Within PBEsol, orthorhombic LuFeO3 [Pnma] is found to have a formation energy from the elements of -2.4 eV/atom. In1 Rh2 Sc1 [Fm3̄m] was studied in r²SCAN, where its formation energy from the elements equals -0.9 eV/atom. Hg1 Pb1 Se2 [R3m] was studied in r2SCAN+rVV10, where its formation energy from the elements equals -0.2 eV/atom. Within r²SCAN, Ge7 Pb1 [R3] is found to have a formation energy from the elements of 0.2 eV/atom. Ir1 Zn13 [C2/m] was studied in r²SCAN, where its formation energy from the elements equals -0.1 eV/atom. Within r²SCAN, F6 Na1 P1 [Fm3̄m] is found to have a formation energy from the elements of -3.0 eV/atom. Within r2SCAN+rVV10, Br1 Gd1 H2 [R3̄m] is found to have a formation energy from the elements of -1.2 eV/atom. Within PET-OMat (a learned potential that was trained on PBE), at its own relaxed structure and not DFT's, Y5Sn3 [P63/mcm] is found to have a formation energy from the elements of -0.8 eV/atom. In the lab, Y5Sn3 (P63/mcm) shows a formation enthalpy of -582.4 kJ/mol (calorimetry). Cu3Ga3SiSe8 [P-4] was studied in r²SCAN, where its formation energy from the elements equals -0.6 eV/atom. Co2 Fe3 Mo2 Ni3 [Pm] (1/1 SL) was studied in MACE-MPA-0 (machine-learned potential), where its formation energy from the elements equals 0.0 eV/atom. Within RPA@r2SCAN, B1 Ni1 Rh2 Sc1 [P4/mmm] is found to have a formation energy from the elements of -0.7 eV/atom. Within r2SCAN+rVV10, Hg2 Si1 Te4 [I4̄] is found to have a formation energy from the elements of -0.1 eV/atom.